Experimentally, ZrO2 (phase not stated) has a shear modulus of 95 GPa (ceramic, 298 K, dense, CaO-stabilised) and a Young's modulus of 200 GPa (ceramic, in tension).
Q: What does PBE give for ZrO2 (Pbcn)?
A: The modulus of rigidity is 66 GPa and the tensile modulus is 173 GPa.

Q: What does r2SCAN+rVV10 give for HfNBr (No. 129)?
A: The density ρ is 7.95 g/cm^3, the ΔE vs. competing phases is 180 meV/atom and the cohesion energy is 6.09 eV atom⁻¹.

Task: estimate the HSE06, of the electrons alone, at long wavelengths result for CaBi2TiO6 (R3).
Answer: birefringence magnitude 0.110 and refractive index 2.250

Task: estimate the PBEsol result for B1 SrO (+2.25% biaxial strain in the (001) plane).
Answer: lowest optical-branch frequency at the BZ center (negative for an imaginary mode) 153.4 cm⁻¹

Q: What does r2SCAN+rVV10 give for KPd2Br5 (No. 43)?
A: The cell volume per atom is 29 Å^3/atom.

Task: estimate the PBEsol result for GaAl2N3 (No. 139) (+2% uniaxial strain along [100]).
Answer: lowest optical-branch frequency at the BZ center (negative for an imaginary mode) 195.4 cm⁻¹, mean phonon thermal conductivity κph at a temperature of 300 K 22.69 W/(m·K), κL perpendicular to c at 300 K 25.74 W/(m·K) and isotropic average of the lattice thermal conductivity tensor at 300 K in the absence of isotopic disorder 22.80 W/(m·K)

Task: estimate the r2SCAN result for C15 HfZn2 (Fd-3m).
Answer: electron-phonon resistivity at 300 K 56 μΩ-cm

Task: estimate the r2SCAN+rVV10 result for Sr3BiBr3 (No. 221).
Answer: density ρ 4.44 g/cm^3, ΔE vs. competing phases 40 meV/atom and cohesion energy 3.78 eV atom⁻¹

Q: What does WC give for a (110)-oriented BNbO4 surface (No. 141) (4.4 Å film)?
A: The surface ionization potential is 7.7 eV.

Q: What does r2SCAN give for Zr2HgN (No. 194)?
A: The net spin moment is 0.0 μB per atom.

Measurements on V2N (P-31m) find a density of 5.99 g/cm³.
Task: estimate the PBEsol result for V2N (Pnnm).
Answer: density ρ 6.33 g/cm^3 and D(EF) 0.61 per eV per atom

Q: What does r2SCAN+U give for Hg2MnUO6 (No. 5)?
A: The net spin moment is 0.0 μB per atom.

Task: estimate the PET-MAD-S 1.6 (machine-learned potential) result for CSi3 (No. 160).
Answer: E_form 0.3 eV atom⁻¹

Task: estimate the PBEsol result for HfSiC2 (P3m1) (+1.6% biaxial strain in the (0001) plane).
Answer: elastic constant C33 201.4 GPa, elastic constant C44 56.88 GPa, elastic strain energy 4.586 meV/atom, average in-plane stress (tensile positive) 3.599 GPa, VRH Poisson's ratio 0.326 and longitudinal acoustic velocity (polycrystalline average) 5.785 km s⁻¹

Q: What does PBE give for Cs2Rb2Sn9 (No. 44)?
A: The density ρ is 4.23 g/cm^3, the ΔE vs. competing phases is -7 meV/atom and the cohesion energy is 2.67 eV atom⁻¹.

Q: What does HSE06@PBE give for LuYO3 (P3m1) (on the lattice of LaYO3)?
A: The computed electronic band gap is 5.2 eV.

Q: What does r2SCAN+rVV10 give for Ba2P (R-3m)?
A: The density ρ is 3.39 g/cm^3, the cohesion energy is 3.69 eV atom⁻¹ and the D(EF) is 0.48 per eV per atom.

In experiments on LiIrAl2 (Fm-3m), the volume is 13.54 Å³/atom (diffraction).
Q: What does PBEsol give for LiIrAl2 (No. 225)?
A: The cell volume per atom is 14 Å^3/atom.

Q: What does r2SCAN, at 300 K with vibrations give for Li2SiF6 (No. 150)?
A: The phonon-corrected volume V at 300 K from the r2SCAN meta-GGA is 10.01 Å^3/atom.

Q: What does r2SCAN+D4 give for HfTe (P4/nmm) (wavelength: 633, thickness: 10)?
A: The lowest plasma energy Ep over electric-field directions is 2.09 eV, the reflectance (633 nm) is 40 %, the localised surface plasmon Q factor (−ε1/ε2) for 633 nm light is 0.00, the CIE 1976 lightness (L*) is 71, the redness (a*) is -2 and the CIELAB yellow-blue coordinate b* is 1.

Task: estimate the r2SCAN+rVV10 result for CsTlO2 (No. 166).
Answer: density ρ 8.49 g/cm^3, ΔE vs. competing phases 5 meV/atom and cohesion energy 3.32 eV atom⁻¹

Q: What does r2SCAN give for ReTc3 (No. 194)?
A: The cell volume per atom is 14 Å^3/atom.

Q: What does PBEsol give for LiMgCdSn (No. 216)?
A: The E_form is -0.2 eV atom⁻¹.

Q: What does r2SCAN give for a (11-20)-oriented YCo3B2 surface (No. 191)?
A: The workfunction is 4.1 eV.

Q: What does r2SCAN give for ScTiVMoC4 (No. 156)?
A: The net spin moment is 0.0 μB per atom.

Q: What does HSE06 give for Ag2PtCl6 (No. 162)?
A: The computed electronic band gap is 1.9 eV.

Task: estimate the r2SCAN+rVV10 result for CsHgPO4 (C2).
Answer: net spin moment 0.0 μB per atom

Task: estimate the PBE result for BaSrF2Cl2 (Imma).
Answer: orientationally averaged effective hole mass (harmonic average) 1.533 m_e, VRH shear modulus G 18.16 GPa, polycrystalline Young's modulus (Hill) 47.61 GPa, max. Γ phonon freq. (computed cell) 296.4 cm⁻¹, energy of mixing ΔE_mix (reference states: BaFCl and SrFCl, both in space group P4/nmm) 11.59 meV/atom and VRH Poisson's ratio 0.311

Q: What does PBEsol give for beta-BaCu2S2?
A: The elastic constant C33 is 125.7 GPa, the elastic constant C44 is 31.48 GPa, the VRH Poisson's ratio is 0.301, the longitudinal acoustic velocity (polycrystalline average) is 4.562 km s⁻¹, the aggregate shear-wave velocity VS is 2.433 km s⁻¹ and the Debye temperature from elastic wave velocities is 307.1 K.

Task: estimate the r2SCAN result for Cs3PdC2 (P-31m).
Answer: density ρ 3.84 g/cm^3, cohesion energy 3.56 eV atom⁻¹ and D(EF) 0.155 per eV per atom

As measured, FeSe2 (Pnnm) has a = 4.8, b = 5.782, c = 3.583 Å (diffraction, on the paper's own axes). As measured, unstrained FeSe2 (ferroselite, Pnnm) has a density of 7.21 g/cm³.
Q: What does PBEsol give for marcasite-type FeSe2 (+2.4% biaxial strain in the (100) plane)?
A: The unit-cell parameter a is 4.656 Å, the lattice parameter b is 5.831 Å, the unit cell dimension c is 3.634 Å, the density ρ is 7.197 g/cm^3, the average nearest-neighbour interatomic distance is 2.368 Å and the shortest bond length from Fe to its first coordination sphere is 2.368 Å.

Task: estimate the PET-OMAD-S (machine-learned potential) result for CaAuSb (No. 216) (remark: without LO-TO splitting).
Answer: maximum zone-center phonon frequency (no LO-TO splitting) 201 cm⁻¹